First-principles data

According to r2SCAN+U+rVV10, KCrBr3 (space group Cc) has a ρ_calc of 3.77 g cm⁻³ and an E_hull (compound itself excluded from the hull) of 20 meV atom⁻¹.

At the PBE level, ScCoSi(010) surface (space group Pnma) (7.9 Å thick film) shows an electron work function of 3.79 eV.

At the r2SCAN+rVV10 level, GeSbCl (space group P3m1) shows a ρ_calc of 4.14 g cm⁻³ and an energy of cohesion of 3.10 eV/atom.

As measured, IrSi (Pnma) has a = 5.546 Å (powder, on the paper's own axes) and a density of 13.065 g/cm³ (X-ray). At the PBE level, MnP-type IrSi (space group Pnma) shows a lattice parameter a of 5.575 Å, a unit cell dimension b of 3.272 Å, a cell parameter along the c axis of 6.312 Å, a ρ_calc of 12.71 g cm⁻³, a mean nearest-neighbour (NN) spacing of 2.423 Å and a shortest interatomic distance of 2.423 Å.

At the r²SCAN level, ScGa2YN4 (space group Cmmm) shows a DOS within ~0.2 eV of E_F of 0.071 states/eV per atom.

At the GW (G0W0 from PBE) level, sinoite (Si2N2O) ((001) in-plane biaxial strain of -2%) shows a theoretical bandgap energy of 7.45 eV.

According to PET-OMat-S+D3(BJ) (machine-learned potential), Cu2InAlO4 (space group R-3m) has a V/N of 11.9 Å³/atom.

At the vdW-DF3-opt2 level, Bi2CdPdO6 (space group R3) shows a V/N of 13.8 Å³/atom.